DFT results

Within HSE03, B2NP (R3m) (-1% biaxial strain in the (0001) plane) is found to have a calculated band gap of 0.50 eV.

WGeC2 (P3m1) was studied in GGA-PBEsol (remark: without LO-TO splitting), where its highest zone-center phonon equals 688 cm⁻¹.

Ga₃InAs₂P₂ (Pm) (superlattice period 4 + 4) was studied in GGA-PBEsol, where its density equals 4.921 g/cm³, its mean distance to the nearest neighbour equals 2.411 Å, its lattice constant a equals 5.651 Å, its lattice constant b equals 3.993 Å, its lattice constant c equals 16.02 Å and its β of the conventional cell equals 90.01 °.

Within GGA-PBE, Mg₂Ca (P6/mmm) is found to have a density of states within about 0.4 eV of the Fermi level of 0.744 states/eV per atom.

barium selenate (I4₁/a) was studied in DD-r²SCANH with spin-orbit coupling, where its excess of the least direct gap over the band gap by DD-r2SCANH equals 0.14 eV.

Within r²SCAN, Al₃Ga₂InP₆ (Pm) (remark: doubtful) is found to have an electron effective mass of 0.35 electron masses.

Within r²SCAN, CuHfGe (I4/mmm) is found to have a volume of 15.9 Å³ per atom.

RuTaP (P6̄2m) was studied in r²SCAN (remark: the magnetic order is undecided), where its largest atomic moment equals 0.13 μB, its magnetisation equals 0.08 T, its size of the spin polarisation at Fermi level equals 3 % and its lead of parallel spins over the best other order equals 2 meV per magnetic atom.

GdTe (Pm-3m) was studied in GGA-PBE, where its density equals 8.47 g/cm³, its energy above competing phases equals 148 meV/atom, its cohesive energy equals 4.34 eV/atom and its states at Fermi level equals 1.51 per eV per atom.

zincblende gallium phosphide (F4̄3m) was studied in HSE, where its electronic permittivity equals 8.92, its lowest optical vibration at Γ equals 362 cm⁻¹ and its highest vibration at Γ, with the longitudinal shift equals 402 cm⁻¹. Experiment gives it an electronic permittivity of 9.11.

Within r²SCAN, Ba2Mn2As3F (Imm2) is found to have a density of 5.47 g/cm³, an energy above competing phases of -3 meV/atom, a cohesive energy of 4.10 eV/atom and a states at Fermi level of 0.03 per eV per atom.

TaTi₂B₆ (P6/mmm) was studied in GGA-PBE, where its volume equals 8.8 Å³ per atom.

Co₂ErB₂ (I4/mmm) was studied in r²SCAN (remark: 4f levels left out), where its calculated band gap equals 0.00 eV.

B2 cobalt aluminide ([001] axis strained uniaxially by +1%) was studied in GGA-PBEsol, where its volume equals 11.3 Å³ per atom.

Cs₃NiO₆ (C2/m) was studied in r²SCAN+U (remark: the magnetic order is undecided), where its largest atomic moment equals 0.80 μB and its magnetisation equals 0.15 T.

Within GGA-PBE, vacancy-ordered double perovskite Rb2TeCl6 (Fm-3m) is found to have a magnetic moment of 0.00 μB per atom.

Within r²SCAN+U, brownmillerite GaMnSr₂O₅ is found to have a formation energy of -2.65 eV per atom.

Within HSE06, with the vacuum from r²SCAN+rVV10, copper aluminum ditelluride(001) (P4̄m2) is found to have a surface ionisation energy by HSE06 of 4.96 eV and a surface electron affinity by HSE06 of 3.30 eV.

Within PW91, HgCsBr₃ (Pm3̄m) (remark: doubtful) is found to have a density of states within about 0.2 eV of the Fermi level of 0.107 states/eV per atom.

Rh₃Ce (Pm3̄m) was studied in GGA-PBE, where its calculated band gap equals 0.00 eV. When it is measured, the band gap is 0 eV (a metal, no gap).

YHg (Pm-3m) was studied in GGA-PBEsol, where its volume equals 24.7 Å³ per atom. When YHg (Pm-3m) is measured, the volume is 24.96 Å³/atom (diffraction).

Within rev-vdW-DF2, Na2SnGeF6 (Pm) is found to have a volume of 16.4 Å³ per atom.

Within r²SCAN, CoMnO3(OH) (Pm) is found to have a bulk modulus of 206 GPa.

Within GGA-PBE, Mg2CdZnS4 (I-42m) (+2.4% biaxial strain in the (001) plane) is found to have a static dielectric constant of 8.4.

zinc-blende CdS (F-43m) was studied in PET-OMAD-S (machine-learned potential), where its longitudinal speed of sound in a polycrystal equals 4.114 km/s, its transverse speed of sound in a polycrystal equals 1.845 km/s and its elastic Debye temperature equals 212.7 K. Experiment gives CdS (P63mc) a longitudinal speed of sound of 4.5 km/s (single crystal, 300 K, piezoelectrically active mode) and a transverse speed of sound of 1.8 km/s (300 K). Experiment gives CdS (wurtzite, P63mc) a Debye temperature of 219 K (0 K).

Within HSE, PtCs₂P₂ (I4/mmm) is found to have a calculated band gap of 0.95 eV.

Within r²SCAN, Hg₂Ca₃I₆ (R3̄m) is found to have an electron effective mass of 1.50 electron masses.

In2ScN3 (P-3m1) was studied in PET-OMat-S (machine-learned potential) (remark: doubtful), where its mean lattice thermal conductivity at 300 K equals 7.128 W/(m K), its lattice thermal conductivity across the c axis at 300 K equals 7.338 W/(m K), its lattice thermal conductivity along the c axis at 300 K equals 6.709 W/(m K) and its mean lattice thermal conductivity at 300 K with a single isotope of each element equals 7.132 W/(m K).

GaCsSe₂-mC16 (C2/c) was studied in G0W0 with the Bethe-Salpeter equation (from r²SCAN), where its calculated optical gap by G0W0 and the Bethe-Salpeter equation equals 3.57 eV, its energy of the lowest direct exciton by G0W0 and the Bethe-Salpeter equation equals 3.61 eV and its calculated binding energy of the exciton that the optical gap counts equals 0.78 eV.

SnMg (P4/mmm) (wavelength: 532, thickness: 10) was studied in GGA-PBEsol, where its chroma C* equals 5, its share of sunlight that a flat surface absorbs equals 18 %, its transmittance of daylight through a film 10 nm thick equals 18 %, its width of the hyperbolic range of photon energy equals 0.10 eV and its contrast of the reflectance between polarisations at 532 nm equals 16 points.

Within GGA-PBEsol, titanium dioxide (I4₁/amd) (in the unit cell of HfO₂) is found to have an electron effective mass of 0.74 electron masses. When unstrained TiO2 (anatase, I41/amd) is measured, the electron mass is 1 m_e (single crystal).

TiCo2Ga (P4/mmm) was studied in GGA-PBE, where its density of states within about 0.2 eV of the Fermi level equals 0.697 states/eV per atom and its mean Fermi velocity equals 2.709 10⁵ m/s.